DFT results

According to r2SCAN, CaZn3SeTe3 (space group R3m) (+1.6% biaxial strain in the (0001) plane) has a calculated E<sub>g</sub> (direct) of 1.748 eV.
At the rVV10 level, Cl1 I1 Zr1 (space group P1, no. 1) (P1 configuration) shows an E<sub>f</sub> of -1.49 eV/atom.
According to HISS, a film, in (11-20) orientation, of FrCrSe<sub>2</sub> (francium chromium selenide) (around 8 Å in thickness, indices relative to the ordered structure's axes, outermost Fr exchanged for Na) has a net magnetic moment μ of 0.75 μB per atom.
According to r2SCAN, monazite-type CaSO4 (space group P21/c) has an E above hull of 14 meV per atom, an energy of cohesion of 5.11 eV/atom and a theoretical density of 3.17 g/cm3. When CaSO4 (Cmcm) is measured, the cohesive energy is 2887.8 kJ/mol (298.15 K, enthalpy of atomisation at 298 K). When CaSO4 (orthorhombic, Cmcm) is measured, the density is 2.96 g/cm³ (298 K).
At the vdW-DF2 level, AuAg2Sn4 (space group C2/m) (+1.5% biaxial strain in the (001) plane) shows a DOS near E<sub>F</sub> (about ±0.2 eV) of 0.409 states/eV per atom.
According to r2SCAN, DySnGe (dysprosium tin germanide) (space group Cmcm, no. 63) has a reflectivity at 450 nm of 48 %, a reflectivity at 550 nm of 50 %, a reflectivity at 633 nm of 55 % and a reflectivity at 650 nm of 55 %.
According to r²SCAN+rVV10, P-3m1 CaZn2P2(10-11) on Pm-3m SrTiO3(100) has a W<sub>sep</sub> of 1.19 J m-2, a minimum interfacial distance of 2.35 Å and an interface dipole barrier of 0.223 eV.
According to AMSET without the carriers' screening of phonons (r²SCAN's bands fitted to HSE06's, with spin-orbit coupling), ScInTe3 (space group Cmc21) has an n-type Seebeck coefficient S (10¹⁹ cm⁻³, 900 K, AMSET) of -443 uV/K and a 1/τ<sub>POP</sub> (electrons, pure crystal, 900 K) of 160.6 per ps.
According to B3LYP, chalcopyrite copper iron sulfide has a calculated E<sub>g</sub> (direct) of 1.96 eV. When CuFeS2 (I-42d) is measured, the smallest direct gap is 0.76 eV (film, spectroscopic ellipsometry).
According to r2SCAN, Ga and Pd on each other's sites in ScPdGa (space group Pnma) (charge: 0) has an energy required to interchange two atoms on nearby lattice sites of 0.88 eV.
At the r²SCAN+rVV10 level, the tetragonal CoPt (001)/stannite Cu<sub>2</sub>CdGeTe<sub>4</sub> (001) interface shows a minimum interfacial distance of 2.33 Å and an interface dipole barrier of 0.11 eV.
According to r2SCAN, Ag1 Al3 Ni1 Pt1 Zr3 (space group P-62c, no. 190) has a theoretical density of 7.598 g/cm3, a mean nearest-neighbor separation of 2.622 Å, a lattice parameter a of 6.769 Å and a cell length c of 7.891 Å.
According to r²SCAN+rVV10, C12H8BrFO (space group Cc) has an E<sub>f</sub> of -0.13 eV/atom.
According to PBEsol, a neutral Ga vacancy (site 2 of 2) in Zn3Ga2Ge3N8 (space group P-4) (32-atom cell) (remark: doubtful: the moment doesn't fit the electron count, so bands are partly filled on this k-mesh) has a net μ<sub>spin</sub> per cell of 1.64 Bohr magnetons and a highest spin moment of any atom of 0.284 Bohr magnetons.
According to r2SCAN, BaAu2Sn2 (space group I4/mmm) has a DOS at E<sub>F</sub> with SOC of 0.42 per eV per atom.
At the r2SCAN level, P1 S1 Tb1 (space group Pnma, no. 62) shows a stiffness matrix element C<sub>44</sub> of 45.7 GPa, a stiffness matrix element C<sub>55</sub> of 46.0 GPa and a stiffness matrix element C<sub>66</sub> of 49.9 GPa.
According to r2SCAN, Ca<sub>3</sub>MgIn<sub>12</sub> intermetallic (space group P4/mmm, no. 123) has an average volume of calcium atoms by Bader partitioning of 14.6 Å3, an average volume of magnesium atoms by Bader partitioning of 8.0 Å3 and an average volume of indium atoms by Bader partitioning of 29.5 Å3.
According to r²SCAN with spin–orbit coupling, electron transport in C4 F2 O2 Tl1 (space group P-1, no. 2) has a 600 K Seebeck coefficient when doped to 1e+18 carriers per cubic centimeter of -607 uV/K, a 600 K Seebeck coefficient when doped to 1e+19 carriers per cubic centimeter of -409 uV/K, a 600 K Seebeck coefficient when doped to 1e+20 carriers per cubic centimeter of -217 uV/K and a 600 K Seebeck coefficient when doped to 1e+21 carriers per cubic centimeter of -52 uV/K.
At the r2SCAN level, the (111) surface plane of TiW<sub>3</sub> intermetallic (space group Fm-3m, no. 225) (terminated by half a layer of Ti, with W beneath) shows an average surface stress (f<sub>xx</sub> + f<sub>yy</sub>)/2 (positive in tension) of 2.0 N/m.
At the r²SCAN+rVV10 level, Cs5 F2 Nb1 S4 (space group Amm2, no. 38) shows a cell volume per atom of 35.7 Å³/atom.
According to r²SCAN+rVV10, non-crystalline silicon-tellurium-selenium (25 at.% Si, 40 at.% Te and 35 at.% Se) (remark: a learned potential made the glass) has a mean Born charge of Se of -1.30 e, a mean Born charge of Si of 2.19 e and a mean Born charge of Te of -0.24 e.
At the DD-RSH-CAM level, LaYTa<sub>2</sub>O<sub>8</sub> (lanthanum yttrium tantalum oxide) (space group P2, no. 3) (biaxially strained by +2.4% in the (001) plane, cell otherwise fixed) shows a calculated E<sub>g</sub> (direct) of 7.070 eV.
According to r²SCAN+rVV10, C<sub>13</sub>H<sub>8</sub>BrNOS (space group P2<sub>1</sub>, no. 4) has a stiffness matrix element C<sub>11</sub> of 23.0 GPa, a stiffness matrix element C<sub>12</sub> of 7.3 GPa, a stiffness matrix element C<sub>13</sub> of 10.7 GPa, a stiffness matrix element C<sub>22</sub> of 14.0 GPa, a stiffness matrix element C<sub>23</sub> of 7.6 GPa and a stiffness matrix element C<sub>33</sub> of 15.9 GPa.
According to r2SCAN, V5Ru2Ir (space group I4/mmm) has a reflectivity at 450 nm of 62 %, a reflectivity at 550 nm of 62 %, a reflectivity at 633 nm of 63 % and a reflectivity at 650 nm of 64 %.
According to r²SCAN with spin–orbit coupling, holes in CuMgInTe3 (space group Cm) (remark: The undoped crystal's own electrons and holes change the coefficient by 10 μV/K or more up to 10¹⁸ per cm³ at 900 K, and the second set's often at heavier doping and lower temperature too. Those values hang on the gap, and on giving electrons and holes the same relaxation time. r2SCAN usually makes a gap too narrow. HSE06 gives these bands a gap of 1.24 eV) has a maximum PF/τ at 300 K of 7.6 ×10¹⁰ W/(m K² s), a maximum PF/τ at 600 K of 20 ×10¹⁰ W/(m K² s) and a maximum PF/τ at 900 K of 32 ×10¹⁰ W/(m K² s).
At the the study of a defect (r²SCAN, against HSE06's band edges) level, an As interstitial in O6 Si2 Zr1 (space group C2/c, no. 15) shows a formation energy of the defect with the Fermi level at mid-gap, under growth conditions that favour it of 3.75 eV and an interstitial formation energy at mid-gap (elemental reference) of 3.75 eV.
At the r2SCAN level, Pd<sub>2</sub>Au<sub>6</sub>Al intermetallic (space group C2/m, no. 12) shows a 4d orbital population per Pd atom (occupied states) of 9.4, a Pd 4d-band center vs. E<sub>F</sub> (occupied states) of -2.96 eV, a 5d orbital population per Au atom (occupied states) of 9.7, an Au 5d-band center vs. E<sub>F</sub> (occupied states) of -4.37 eV, a 3p orbital population per Al atom (occupied states) of 2.2 and an Al 3p-band center vs. E<sub>F</sub> (occupied states) of -4.58 eV.
At the r2SCAN level, Mg4Ag4Ga3 (space group C2/m) shows a cell volume per atom of 17.9 Å³/atom.
According to r2SCAN, Hf<sub>2</sub>CuAs (hafnium copper arsenide) (space group P2<sub>1</sub>/m, no. 11) has a Hf-5d N(E<sub>F</sub>) per eV per Hf atom of 0.83, a Cu-3d N(E<sub>F</sub>) per eV per Cu atom of 0.15, an As-4s N(E<sub>F</sub>) per eV per As atom of 0.009 and an As-4p N(E<sub>F</sub>) per eV per As atom of 0.074.
At the r2SCAN level, Sc2Pt2In (space group Immm) shows a reflection dip wavelength λ<sub>dip</sub> of 390 nm and a R<sub>min</sub> at the reflectivity dip of 40 %.
At the r²SCAN+U level, V2O3F3 (space group P1) shows a m<sub>e</sub>*[100] of 1.0 m_e.
According to r2SCAN, zinc molybdate (space group P2<sub>1</sub>/c, no. 14) (T/K = 300) has a frequency at 50% cumulative lattice thermal conductivity for 100 nm grains of 49 cm-1 and a frequency at 90% cumulative lattice thermal conductivity for 100 nm grains of 195 cm-1.